trigonal CuRh3Zr2 in P-3m1 by r²SCAN (remark: metallic, and in good metals electrons carry most of the heat) => bulk/shear modulus ratio 6.41, longitudinal sound velocity vL 4.85 km/s, transverse elastic wave velocity vt 1.74 km/s, average speed of sound 1.98 km/s, θD 234 K, minimum lattice thermal conductivity 0.73 W/(m·K)
K3TeO3F3 in R3 by r²SCAN => bulk/shear modulus ratio 2.17, longitudinal sound velocity vL 4.19 km/s, transverse elastic wave velocity vt 2.24 km/s, average speed of sound 2.50 km/s, θD 289 K, minimum lattice thermal conductivity 0.73 W/(m·K)
monoclinic BiSeTe in C2/m by r2SCAN+rVV10 => bulk/shear modulus ratio 2.13, longitudinal sound velocity vL 2.58 km/s, transverse elastic wave velocity vt 1.39 km/s, average speed of sound 1.55 km/s, θD 147 K, minimum lattice thermal conductivity 0.30 W/(m·K)
tetragonal Nb5PdTa2 in I4/mmm by r²SCAN (remark: metallic, and in good metals electrons carry most of the heat) => bulk/shear modulus ratio 3.38, longitudinal sound velocity vL 4.92 km/s, transverse elastic wave velocity vt 2.26 km/s, average speed of sound 2.55 km/s, θD 293 K, minimum lattice thermal conductivity 0.78 W/(m·K)
hexagonal Al2BaO4 in P63 by r²SCAN => bulk/shear modulus ratio 2.20, longitudinal sound velocity vL 6.02 km/s, transverse elastic wave velocity vt 3.20 km/s, average speed of sound 3.58 km/s, θD 433 K, minimum lattice thermal conductivity 1.1 W/(m·K)
triclinic Ag4Al5 in P-1 by r²SCAN (remark: metallic, and in good metals electrons carry most of the heat) => bulk/shear modulus ratio 3.16, longitudinal sound velocity vL 4.71 km/s, transverse elastic wave velocity vt 2.22 km/s, average speed of sound 2.50 km/s, θD 293 K, minimum lattice thermal conductivity 0.79 W/(m·K)
tetragonal Ag4PdY5 in P4/mmm by r²SCAN (remark: metallic, and in good metals electrons carry most of the heat) => bulk/shear modulus ratio 2.56, longitudinal sound velocity vL 4.08 km/s, transverse elastic wave velocity vt 2.07 km/s, average speed of sound 2.32 km/s, θD 241 K, minimum lattice thermal conductivity 0.56 W/(m·K)
Ag2SnSe3 in Fdd2 by r2SCAN+rVV10 => bulk/shear modulus ratio 3.90, longitudinal sound velocity vL 2.99 km/s, transverse elastic wave velocity vt 1.31 km/s, average speed of sound 1.48 km/s, θD 148 K, minimum lattice thermal conductivity 0.35 W/(m·K)
zinc-blende InP in F-43m by r2SCAN+rVV10 => bulk/shear modulus ratio 2.09, longitudinal sound velocity vL 4.94 km/s, transverse elastic wave velocity vt 2.67 km/s, average speed of sound 2.98 km/s, θD 302 K, minimum lattice thermal conductivity 0.66 W/(m·K) [lab value: longitudinal speed of sound 5.13 km/s, transverse speed of sound 3.1 km/s (zincblende, 300 K), Debye temperature 420 K]
orthorhombic FePtRuV in Pmmm by r²SCAN (remark: metallic, and in good metals electrons carry most of the heat) => bulk/shear modulus ratio 1.98, longitudinal sound velocity vL 5.37 km/s, transverse elastic wave velocity vt 2.95 km/s, average speed of sound 3.28 km/s, θD 409 K, minimum lattice thermal conductivity 1.1 W/(m·K)
monoclinic GeLa2S5 in P21/c by r2SCAN+rVV10 => bulk/shear modulus ratio 2.51, longitudinal sound velocity vL 4.72 km/s, transverse elastic wave velocity vt 2.41 km/s, average speed of sound 2.70 km/s, θD 273 K, minimum lattice thermal conductivity 0.61 W/(m·K)
ScPdAg2 in Pmmn by r²SCAN (remark: metallic, and in good metals electrons carry most of the heat) => bulk/shear modulus ratio 2.79, longitudinal sound velocity vL 4.40 km/s, transverse elastic wave velocity vt 2.16 km/s, average speed of sound 2.43 km/s, θD 280 K, minimum lattice thermal conductivity 0.73 W/(m·K)
monoclinic Ca3Pd4Sn2 in C2/m by r²SCAN (remark: metallic, and in good metals electrons carry most of the heat) => bulk/shear modulus ratio 2.66, longitudinal sound velocity vL 4.01 km/s, transverse elastic wave velocity vt 2.01 km/s, average speed of sound 2.25 km/s, θD 237 K, minimum lattice thermal conductivity 0.56 W/(m·K)
reidite (ZrSiO4) in I41/a by r²SCAN => bulk/shear modulus ratio 2.15, longitudinal sound velocity vL 8.81 km/s, transverse elastic wave velocity vt 4.72 km/s, average speed of sound 5.27 km/s, θD 732 K, minimum lattice thermal conductivity 2.2 W/(m·K) [lab value: ZrSiO4 (I41/amd): mean speed of sound 5.351 km/s (measured elastic constants), Debye temperature 718 K (single crystal, from elastic constants, mean sound speed from measured single-crystal elastic constants); ZrSiO4 (metamict zircon): transverse speed of sound 4.086 km/s (298 K, metamict, Hill average of single-crystal constants, ultrasonic pulse); ZrSiO4 (zircon, metamict): longitudinal speed of sound 8.308 km/s (single crystal, 298 K, metamict (radiation-damaged), Hill average from single-crystal elastic constants, ultrasonic pulse)]
LaAgZn11 in C2/m by r²SCAN (remark: metallic, and in good metals electrons carry most of the heat) => bulk/shear modulus ratio 1.77, longitudinal sound velocity vL 4.51 km/s, transverse elastic wave velocity vt 2.56 km/s, average speed of sound 2.84 km/s, θD 335 K, minimum lattice thermal conductivity 0.84 W/(m·K)
monoclinic Ge2In5Sr4 in P2/m by r²SCAN (remark: metallic, and in good metals electrons carry most of the heat) => bulk/shear modulus ratio 1.76, longitudinal sound velocity vL 3.54 km/s, transverse elastic wave velocity vt 2.01 km/s, average speed of sound 2.24 km/s, θD 213 K, minimum lattice thermal conductivity 0.43 W/(m·K)